First-principles data

compound & symmetry & system & method & remark & result & expt. \\
\hline
calcium monotelluride & #216 & - & r2SCAN & - & volume 45 Å³ per atom & CaTe (Fm-3m): volume = 31.93 Å³/atom (diffraction) \\
Na2Cu2F7 & #74 & - & r2SCAN+U & - & net magnetic moment 0.0 μB per atom & - \\
BaInGaF6 & P3m1 & - & r2SCAN & - & hole Frohlich coupling 9.12; mean longitudinal polar phonon 34 meV & - \\
molybdenum(IV) oxide & #205 & at the lattice parameters of RuO2 & LAK & - & density of states within about 0.4 eV of the Fermi level 0.195 states/eV per atom; spin polarisation near the Fermi level 98.52 %; largest spin moment on one atom 1.921 μB & - \\
spinel magnesium thioaluminate & - & at a temperature of 300 K & r2SCAN & - & median free path (heat carriers) 70 nm; median speed (heat carriers) 4.1 km/s; median lifetime (heat carriers) 13 ps & - \\
orthorhombic TNSe & - & - & r2SCAN+rVV10 & - & states at Fermi level with spin-orbit coupling 0.18 per eV per atom & - \\
Cd4ZnTe5 & #160 & - & AMSET without the carriers' screening of phonons (r2SCAN's bands fitted to HSE06's, with spin-orbit coupling) & - & mobility of electrons at 300 K by AMSET 538 cm²/(V s); peak power factor with electrons at 300 K by AMSET 3.3 μW/(cm K²); Seebeck coefficient with 10¹⁹ electrons per cm³ at 300 K by AMSET -80 μV/K; peak figure of merit with electrons at 300 K for an assumed lattice 0.09; mobility of electrons at 300 K by AMSET along the second-best axis 576 cm²/(V s); rate at which polar phonons scatter electrons in the pure crystal at 300 K 26.7 per ps & Cd0.8Zn0.2Te (alloy, F-43m): electron mobility = 1350 cm²/(V s) (single crystal, 298 K, drift mobility, undoped, high-pressure Bridgman, time of flight) \\
HfZrSnC & P63mc & - & r2SCAN & - & interband ε2 (0.5 eV) 21; interband ε2 (0.75 eV) 26; interband ε2 (1 eV) 23; interband ε2 (1.25 eV) 18; interband ε2 (1.5 eV) 17; interband ε2 (2 eV) 16 & - \\
Fe3Pt5 & Ibam & - & r2SCAN & - & shear modulus 75 GPa; Young's modulus 203 GPa & - \\
KTl(SH)2 & #87 & - & HSE06 & - & computed least direct gap 2.75 eV; computed band gap with spin-orbit coupling 2.48 eV; computed least direct gap with spin-orbit coupling 2.49 eV & - \\
amorphous Si0.6Ca0.4O1.6 deposited on GaP & - & - & r2SCAN with hybrid band edges & a learned potential made the glass; this method failed its lab check & electron barrier 2.40 eV; hole barrier 3.248 eV & - \\
C13H18N4O3 & #15 & - & r2SCAN+rVV10 & - & hole mass (along c) 1.7 m_e & - \\
Ga2AlN3 & #44 & H interstitial, at the chemical potential limit most favorable to the defect & r2SCAN with HSE06 band edges & - & formation energy with Fermi level in mid gap 1.92 eV & - \\
(Br3)(AsF6) & #2 & - & r2SCAN+rVV10 & - & field gradient Vzz (As) -2.50 ×10²¹ V/m²; field gradient's asymmetry (As) 0.84; quadrupole coupling size (As) 18.8 MHz; highest NQR line (As) 10.4 MHz & - \\
Na2TlNpBr6 & #146 & - & r2SCAN+U & - & energy above hull 36 meV/atom; density 4.66 g/cm³ & - \\
Mg3NiCu2 & #65 & - & r2SCAN & - & volume 15 Å³ per atom & - \\